First-principles data

Compound & Space group & Case & Method & Remark & Result & measured \\
\hline
FeMoCl6 & P-31c, trigonal & - & r2SCAN+U+rVV10 & - & TN 60 K; MFA critical temperature Tc 156 K; Curie–Weiss temperature -153 K; magnon energy bandwidth 26 meV & - \\
HgSnSe & Cmcm, orthorhombic & - & r2SCAN+rVV10 & - & N(EF) with SOC 0.07 per eV per atom & - \\
Ca2PdPtSn4 & Amm2, orthorhombic & - & DFT-r2SCAN & - & palladium electric field gradient (Vzz) -1.84 ×10²¹ V/m²; magnitude of e²qQ/h at the Pd site 29.3 MHz; max. NQR freq. (Pd) 8.44 MHz & - \\
Sc2TiN3 & I4/mmm, tetragonal & - & DFT-r2SCAN & - & phonon energy ħω below which 50% of the resistivity ρ(77 K) arises 19 meV & - \\
CeSe2Cl2 & C2/m, monoclinic & - & r2SCAN+rVV10 & - & ΔEf -1.76 eV/atom & - \\
TmCu3I3Cl3 & C2/m, monoclinic & - & DFT-HSE06 & 4f levels left out & calculated minimum vertical gap between the valence and conduction bands 3.12 eV; calculated band gap with SOC 2.72 eV & - \\
MgAuInS3 & R3m & - & HSEsol & - & ΔEf -0.83 eV/atom & - \\
Sr2MnAlO6 & Fm-3m, cubic & - & r2SCAN+U & - & Sr 4d PDOS at EF (states/eV/Sr atom) 0.029; Mn 3d PDOS at EF (states/eV/Mn atom) 0.012; Al 3p PDOS at EF (states/eV/Al atom) 0.008; O 2p PDOS at EF (states/eV/O atom) 0.38 & - \\
amorphous Si18Se82 & - & - & r2SCAN with HSE06's shift & a learned potential made the glass & n (λ = 1550 nm) 2.333 & - \\
Heusler Ni2NbGa & Fm-3m, cubic & (110) surface plane & DFT-r2SCAN & on (110), N next to Nb, H to Nb and Ni & dissociation barrier of adsorbed NH3 (r2SCAN) 0.90 eV; final-state energy for NH3 dissociation onto adjacent sites (r2SCAN) -1.84 eV; r²SCAN transition state energy for dissociative chemisorption of NH3 -0.451 eV & - \\
C6H10Cl2N2O & P-1 & - & r2SCAN+rVV10 & - & bulk modulus K 18 GPa & - \\
Al2AsP & I-42d, tetragonal & (110) surface plane, top layer Al2AsP, then Al2AsP, from the bulk band edges & DFT-HSE06 & - & conduction band minimum below the vacuum level 3.83 eV & - \\
orthorhombic Bi2WO6 & Pca21, orthorhombic & - & DFT-r2SCAN & - & calculated band gap of the nonpolar reference structure 1.04 eV & - \\
Y4RuAu3 & P4/mmm, tetragonal & - & DFT-r2SCAN & - & interband ε2 at 3 eV 7.4; interband ε2 at 5 eV 8.3 & - \\
Rh3Zn3Sb & R-3m & - & DFT-r2SCAN & - & calculated bandgap energy 0.00 eV & - \\
L12 FePd3 & - & - & DFT-r2SCAN & - & Fe magnetic moment 3.57 μB; Pd magnetic moment 0.35 μB & ordered moment = 3 μB (Cu3Au (L1_2) type, ordered, for Fe, extrapolated to 0 K, neutron diffraction and magnetization), ordered moment = 0.34 μB (Cu3Au type, for Pd) \\
In2S3 & R-3c, rhombohedral & Ge_{S}, 1 out of 18 & DFT-r2SCAN & - & average distance from the impurity site to the 4 nearest atoms 2.741 Å; volumetric strain based on volume per atom 3.756 % & - \\
Ca3Rh2In3 & P-62m & - & DFT-r2SCAN & - & calcium electric field gradient (Vzz) 2.51 ×10²¹ V/m²; electric field gradient asymmetry η at the calcium nucleus 0.38; magnitude of e²qQ/h at the Ca site 2.47 MHz; max. NQR freq. (Ca) 0.522 MHz; rhodium electric field gradient (Vzz) 4.22 ×10²¹ V/m²; electric field gradient asymmetry η at the rhodium nucleus 0.00 & - \\
Fe2ScTiO6 & R3, rhombohedral & - & r2SCAN+U & - & hole effective mass in the ab plane 22 m_0; mh* along c 22 m_0 & - \\
CaIn2SnTe4 & P2/m & - & r2SCAN+rVV10 & - & ω_max 190 cm⁻¹; mean vibrational frequency 88 cm⁻¹; ΘD from the first moment of the phonon DOS 169 K; largest gap in the phonon spectrum 31 cm⁻¹; E_ZPE 16.4 meV atom⁻¹; specific isochoric heat capacity cv at T = 298 K 0.218 J g⁻¹ K⁻¹ & - \\
Y6P5F & C2/m, monoclinic & - & DFT-r2SCAN & - & shear modulus G 54.8 GPa; Young's modulus 135 GPa; transverse contraction ratio 0.23; calculated density 4.45 g cm⁻³; bulk modulus B 83.2 GPa; universal anisotropy index (5G_V/GR + KV/KR − 6) 0.19 & - \\
bixbyite Y2O3 & - & v_{O}-mediated F_{O} diffusion, +3 charge state & RPA+ on r2SCAN's orbitals & The guest and the vacancy have formal charges of one sign, so they may repel, and be kept together only by the definition; this method missed its lab check & barrier to long-range migration in 3D 1.19 eV & - \\
Eu2Co3RuSi4 & C222, orthorhombic & uniaxial strain ε = +1% along [010] & DFT-PBEsol & - & electronic density of states near the Fermi level (within about 0.2 eV) 1.166 states/eV per atom; spin polarization P close to the Fermi level 62.39 %; maximum site-projected spin moment 6.606 μB; ΔE vs. the undeformed cell 0.652 meV atom⁻¹; uniaxial stress (tension positive) 1.393 GPa & - \\
Ag2Zn & P-3m1 & - & DFT-r2SCAN & - & optical reflectivity R at 450 nm 72 %; optical reflectivity R at 550 nm 82 %; optical reflectivity R at 633 nm 88 %; optical reflectivity R at 650 nm 88 % & - \\
NpBrCl2 & Cc, monoclinic & - & r2SCAN+rVV10 & - & conduction-band effective mass at 8° from the normal to the (001) plane 8.9 m_0; conduction-band effective mass along b 30 m_0; electron effective mass along a direction 8° from [100] 31 m_0 & - \\
Sr2Pd12Cu5 & R-3m, rhombohedral & - & DFT-r2SCAN & - & spectral width of the indefinite-permittivity range 0.00 eV; average interband contribution to Im(ε) in the 800–2500 nm range 39 & - \\
Sc4Ir7Si6 & Im-3m, cubic & - & DFT-r2SCAN & - & closest Ir–Si contact distance 2.48 Å; closest Sc–Ir contact distance 2.84 Å & - \\
AcMn3Cr4O12 & Im-3 & - & r2SCAN+U & - & number of electrons in occupied 3d states per Mn atom 4.9; mean energy of the filled manganese 3d states measured from the valence band edge -3.89 eV; number of electrons in occupied 3d states per Cr atom 4.1; mean energy of the filled chromium 3d states measured from the valence band edge -2.35 eV; number of electrons in occupied 6d states per Ac atom 1.1; mean energy of the filled actinium 6d states measured from the valence band edge -3.97 eV & - \\
MoPt9Zn2 & P4/mmm, tetragonal & - & DFT-r2SCAN & - & number of electrons in occupied 4d states per Mo atom 5.1; band center ε_4d − EF of occupied Mo states -3.57 eV; number of electrons in occupied 5d states per Pt atom 9.0; band center ε_5d − EF of occupied Pt states -3.60 eV; number of electrons in occupied 3d states per Zn atom 10; band center ε_3d − EF of occupied Zn states -7.11 eV & - \\
Tl3DyY2Se6 & C2/m & - & r2SCAN+rVV10 & 4f levels left out & energy above the ground-state hull 0.0 meV atom⁻¹; calculated density 6.93 g cm⁻³; formation enthalpy with spin-orbit coupling -1.576 eV/atom & - \\
Si & - & Pt_{Si}–Bi_{Si} & DFT-HSE06 & - & binding energy of the complex (Fermi level at the valence band maximum, energy released on pairing) -0.33 eV; binding energy of the complex (Fermi level in the middle of the gap, energy released on pairing) 0.18 eV; binding energy of the complex (neutral pair from neutral constituents, energy released on pairing) 0.71 eV & - \\
C18H18N8Pd & P-1 & - & r2SCAN+rVV10 & - & V/N 9.1 Å³ per atom & volume = 9.71 Å³/atom (293 K, diffraction) \\